Computed values

ZnInHfN3 (P3m1) was studied in r2SCAN meta-GGA, where its formation enthalpy equals -0.76 eV per atom.
Within MS1, ordered SrRu2SiAs0.5P0.5 (Amm2) is found to have a formation enthalpy of -0.67 eV per atom.
Within r2SCAN+D3(BJ), ScFClI (R3m) is found to have a formation enthalpy of -2.67 eV per atom.
Within HSE06+D3, B1 calcium polonide is found to have a formation enthalpy of -1.64 eV per atom.
Within r2SCAN+rVV10, BiCuSe3 (C2/m) is found to have a formation enthalpy of -0.16 eV per atom.
Within optB86b-vdW, delafossite AgAlO2 (R-3m) (remark: doubtful: it includes the strain energy of another functional's geometry) is found to have a formation enthalpy of -2.18 eV per atom.
Sn3PtSSe7 (Cm) was studied in rev-vdW-DF2, where its formation enthalpy equals -0.33 eV per atom.
Within r2SCAN meta-GGA, pyrochlore nickel trifluoride is found to have a formation enthalpy of -1.92 eV per atom.
NdAgCl4 (P-1) was studied in r2SCAN+rVV10, where its formation enthalpy equals -2.01 eV per atom.
Zn3N2 (R-3m) was studied in r2SCAN meta-GGA, where its formation enthalpy equals -0.03 eV per atom. Measurements on Zn3N2 (Ia-3) find a formation enthalpy of -22.18 kJ/mol (298 K).
Within r2SCAN meta-GGA, CaYbGe2N4 (I-4) is found to have a formation enthalpy of -0.78 eV per atom.
Ti8CrBi2 (Immm) was studied in r2SCAN meta-GGA, where its formation enthalpy equals -0.05 eV per atom.
Within SevenNet-l3i5 (machine-learned potential), CsTl2TaO4 (Cm) is found to have a formation enthalpy of -1.85 eV per atom.
Y5ScCu4 (P4/mmm) was studied in r2SCAN meta-GGA, where its formation enthalpy equals -0.16 eV per atom.
Mn2AuS4 (Fd-3m) was studied in r2SCAN meta-GGA, where its formation enthalpy equals -0.65 eV per atom.
FePd3 (I4/mmm) was studied in r2SCAN meta-GGA, where its formation enthalpy equals -0.16 eV per atom. Experimentally, FePd3 (Pm-3m) has a formation enthalpy of -63.99 kJ/mol (high-temperature direct synthesis calorimetry).